How well do first-principles methods describe fluorapatite (Ca5(PO4)3F)?

### Bulk modulus
| source | value | notes |
|---|---|---|
| SCAN | 97.6 GPa | calculated |
| PBE0 | 88 GPa | calculated |
| BLYP, Reuss's bound, as under hydrostatic pressure | 72 GPa | calculated |
| HSE06 | 87.5 GPa | calculated |
| r2SCAN+D4 | 97.6 GPa | calculated |
| RPBE | 67.8 GPa | calculated |
| GGA-PBE | 80.4 GPa | calculated |
| MS2 | 91.6 GPa | calculated |
| r2SCAN, Reuss's bound at 300 K | 88 GPa | calculated |
| r2SCANh | 95.9 GPa | calculated |
| r²SCAN | 94.8 GPa | calculated |
| PET-MAD, Reuss's bound at 300 K, on a structure that the potential relaxed and DFT didn't | 86.8 GPa | calculated |
| revTPSS | 87 GPa | calculated |
| r2SCAN0 | 98 GPa | calculated |
| measured | 94 GPa | fluorapatite, mineral, ultrasonic |
| measured | 98 GPa | fluorapatite |

### Static dielectric constant
| source | value | notes |
|---|---|---|
| r²SCAN | 9.81 | calculated |
| measured | 10.4 | fluorapatite, single crystal, along c, at 1 kHz, melt-grown, 5 wt% CaF2 deficient |
| measured | 7.62 | apatite, along c |
| measured | 10.02 | apatite, in the basal plane |

### Formation energy
| source | value | notes |
|---|---|---|
| BEEF-vdW | -3.049 eV/atom | calculated |
| r2SCANh | -3.283 eV/atom | calculated |
| r²SCAN | -3.257 eV/atom | calculated |
| GGA-PBE | -2.987 eV/atom | calculated |
| rVV10 | -3.145 eV/atom | calculated |
| LDA | -3.358 eV/atom | calculated |
| HSEsol | -3.21 eV/atom | calculated |
| B3LYP | -3.232 eV/atom | calculated |
| HSE06 | -3.121 eV/atom | calculated |
| HSE06+D3 | -3.224 eV/atom | calculated |
| PBE0 | -3.135 eV/atom | calculated |
| r2SCAN0 | -3.317 eV/atom | calculated |
| revPBE+D3 | -3.01 eV/atom | calculated |
| rev-vdW-DF2 | -3.154 eV/atom | calculated |
| measured | -6872.2 kJ/mol, or -3.3917 eV/atom | formation enthalpy, fluorapatite, 298 K |
| measured | -13744 kJ/mol for Ca10(PO4)6F2, or -3.3916 eV/atom | formation enthalpy, apatite, 298.15 K |

### C11
| source | value | notes |
|---|---|---|
| GGA-PBE | 126 GPa | calculated |
| PBE0 | 140 GPa | calculated |
| BLYP | 116 GPa | calculated |
| B3LYP | 130 GPa | calculated |
| MS2 | 149 GPa | calculated |
| r2SCAN0 | 158 GPa | calculated |
| r2SCANh | 154 GPa | calculated |
| HSE06 | 139 GPa | calculated |
| r²SCAN | 152 GPa | calculated |
| revTPSS | 141 GPa | calculated |
| SCAN | 162 GPa | calculated |
| r2SCAN+D3 | 159 GPa | calculated |
| BEEF-vdW | 126 GPa | calculated |
| r2SCAN+rVV10 | 160 GPa | calculated |
| measured | 150.5 GPa | fluorapatite, single crystal, 298 K, natural Durango crystal, adiabatic, ultrasonic pulse superposition |
| measured | 143.4 GPa | fluorapatite, single crystal, 298 K |
| measured | 141 GPa | fluorapatite, 298 K |
| measured | 152 GPa | ultrasonic |

### C66
| source | value | notes |
|---|---|---|
| revPBE | 41 GPa | calculated |
| HSE06 | 49.3 GPa | calculated |
| BLYP | 42.7 GPa | calculated |
| r²SCAN | 51.5 GPa | calculated |
| r2SCAN+D3 | 52.8 GPa | calculated |
| B3LYP | 47.1 GPa | calculated |
| GGA-PBE | 44.8 GPa | calculated |
| r2SCAN0 | 54.1 GPa | calculated |
| vdW-DF-cx | 49.4 GPa | calculated |
| PBE0 | 49.5 GPa | calculated |
| r2SCANh | 52.4 GPa | calculated |
| AM05 | 47 GPa | calculated |
| MS2 | 51.2 GPa | calculated |
| RPBE | 40 GPa | calculated |
| measured | 49.5 GPa | fluorapatite, single crystal, 298 K, natural crystal, ultrasonic pulse superposition |
| measured | 50.87 GPa | fluorapatite, single crystal, 298 K, natural Durango crystal, adiabatic, ultrasonic pulse superposition |